* Ta2 Ti1 W3 in No. 123: r2SCAN meta-GGA electron occupation of the 3d subshell per titanium atom 2.9, band center ε_3d − EF of occupied Ti states -1.33 eV, electron occupation of the 5d subshell per tantalum atom 4.0, band center ε_5d − EF of occupied Ta states -2.16 eV, electron occupation of the 5d subshell per tungsten atom 5.0, band center ε_5d − EF of occupied W states -1.91 eV
* zirconium dibromide in No. 148, (10-11) surface, thickness t = 14.5 Å: PET-MAD-S 1.6 (machine-learned potential) surface energy per unit area 0.1 J m⁻²
* Cs2Co2Mo3O12 in P212121: r2SCAN+U CBM effective mass 23.00 m_e
* Ta on an AlSb(110) substrate: r2SCAN with HSE06 band edges (remark: this method failed a lab check: a barrier's change between two contacts on one III–V crystal; this method failed a lab check: a barrier's change between two nitrides or other such compounds on Si or Ge) barrier height ΦBn 0.87 eV, barrier height ΦBp 0.70 eV
* Ca1 Fe1 N3 in No. 51: r2SCAN meta-GGA shortest N–N bond length 1.16 angstrom, Fe–N nearest-neighbor distance 1.79 angstrom, Ca–N nearest-neighbor distance 2.49 angstrom
* C2 Ge1 Hf4 in No. 63: r2SCAN meta-GGA spectral reflectance R(λ) at 450 nm 42 %, spectral reflectance R(λ) at 550 nm 41 %, spectral reflectance R(λ) at 633 nm 42 %, spectral reflectance R(λ) at 650 nm 42 %
* NdCoH6 in R-3m: r2SCAN meta-GGA Co–H nearest-neighbor distance 1.51 angstrom, Nd–H nearest-neighbor distance 2.46 angstrom
* Ta(110) on TaN-ended Ta2N(−12−11) (ε-Fe2N structure): r2SCAN+rVV10 interfacial work of separation 4.50 J m⁻², work of adhesion (limited to the metal's work of cohesion) 4.50 J m⁻², Young's contact angle 55 °, interfacial spacing d 2.26 angstrom
* K6 O7 Ti2 in No. 14, (001) surface, top layer O, then K and TiO: r2SCAN meta-GGA surface energy per unit area 0.5 J m⁻²
* As1 Sb1 Sn3 in No. 12: r2SCAN+rVV10 D_calc 6.94 g/cc, E_coh per atom 3.25 eV atom⁻¹, electronic density of states at the Fermi level N(EF) 0.381 per eV per atom
* La8 P1 S3 Te4 in No. 166: r2SCAN+rVV10 free-carrier plasma energy without interband screening 2.40 eV, lowest of the three principal unscreened plasma energies 1.54 eV, lowest volume plasmon energy Ep 1.93 eV, width of the transparency window above the plasmon 0.00 eV, solar absorptance of an opaque sample 54 %, luminous transmittance T_lum for a 10 nm thin film 74 %
* Co4 Mo1 Nb5 in No. 123: SevenNet-l3i5 (machine-learned potential) stiffness matrix element C44 28.69 GPa, isotropic Poisson ratio (VRH) 0.434, polycrystalline longitudinal elastic wave velocity vl 5.160 km/s, polycrystalline transverse sound velocity 1.764 km/s, Debye temperature derived from elastic moduli 241.4 K
* Nb2BeB in Amm2: r2SCAN meta-GGA average volume per atom 12 Å³/atom
* La3AuO6 in P2/m: r2SCAN meta-GGA calculated dE_g^dir/d ln V -3.30 eV, K 116 GPa
* In1 S8 Ti5 in No. 12: r2SCAN meta-GGA Vzz at the In nucleus -2.95 ×10²¹ V/m², asymmetry parameter η of the In EFG tensor 0.74, abs(CQ) for In 55.1 MHz, In NQR frequency ν_NQR (highest line) 8.77 MHz
* H6 Na1 Sr1 Y1 in No. 143: r2SCAN meta-GGA D_calc 3.03 g/cc, decomposition energy (negative if stable) -1 meV atom⁻¹, E_coh per atom 2.94 eV atom⁻¹
* Ca1 Ge1 O5 Zr1 in No. 2, missing O atom, Wyckoff position 2i (0.07, 0.66, 0.87), at the chemical potential limit that most favours the defect: r2SCAN with HSE06 band edges (remark: further charges may be stable) formation energy at the VBM for charge state +2 -4.28 eV, formation energy at the VBM for charge state +1 -0.99 eV, formation energy at the VBM for charge state 0 1.15 eV
* Al2 K2 S3 Se1 in No. 1: DFT (PBEsol) formation energy from the elements -1.2 eV atom⁻¹
* Co13 Ti3 in No. 187: MACE-MPA-0 (machine-learned potential) average volume per atom 12 Å³/atom
* Hf1 O8 Zr3 in No. 121: r2SCAN meta-GGA (remark: signs depend on the cell's orientation) r41 Pockels coefficient 0.47 pm/V, r63 Pockels coefficient 0.31 pm/V
* Ge7 Si25 in No. 1: r2SCAN meta-GGA hole Fröhlich parameter αh 0.001, polaron binding energy Ep (holes) 0.018 meV, h⁺ polaron eff. mass 0.21 m_e, effective LO phonon energy ħω_LO 18 meV
* Mg2 S1 Se1 in No. 33: DD-r2SCANH with spin-orbit coupling calculated electronic band gap 5.0 eV
* Cd1 H6 Sr2 in No. 164: DFT (PBEsol) calculated Eg (direct) 1.285 eV
* Tc3Zr on a-HfSiO4: r2SCAN meta-GGA (remark: a learned potential made the glass) vacuum work function of the separated metal slab 3.632 eV, unrelaxed Wad 1.934 J m⁻²
* cubic barium fluoride in No. 225: vdW-DF-cx bulk modulus K 59 GPa; vs lab value: bulk modulus 57 GPa (cubic, 293 K, polycrystal average from single-crystal data)
* Co3Ni2Ga4Ge2 in Immm: r2SCAN meta-GGA average volume per atom 13 Å³/atom
* Cr1 Hf2 Rh1 in No. 123: DFT (PBEsol) DOS within ~0.2 eV of EF 0.738 states/eV per atom, average Fermi velocity 3.025 10⁵ m/s, spin polarization around the Fermi energy -42.98 %, maximum local spin moment 0.988 μB
* Al3 Hf1 Sc2 in No. 74: r2SCAN meta-GGA saturation magnetisation μ_0M_s 0.081 T, spin polarization P at the Fermi energy 27 %
* film of fcc Ag(110) on chalcopyrite CuAlTe2(110): r2SCAN+rVV10 (remark: this method failed a lab check: work of separation) interfacial work of separation 1.00 J m⁻²
* O5 Pb3 Ti1 in No. 4, at T = 300 K: r2SCAN meta-GGA phonon thermal conductivity along the a axis 1.1 W/m-K, κ_lat (b axis) 0.88 W/m-K, κL along c 1.2 W/m-K
* cubic rhenium trioxide: r2SCAN meta-GGA bulk modulus K 259 GPa; vs lab value: bulk modulus 211 GPa (from measured elastic constants)
* Ag2 Bi4 Se7 in No. 166: r2SCAN+D4 average volume per atom 27 Å³/atom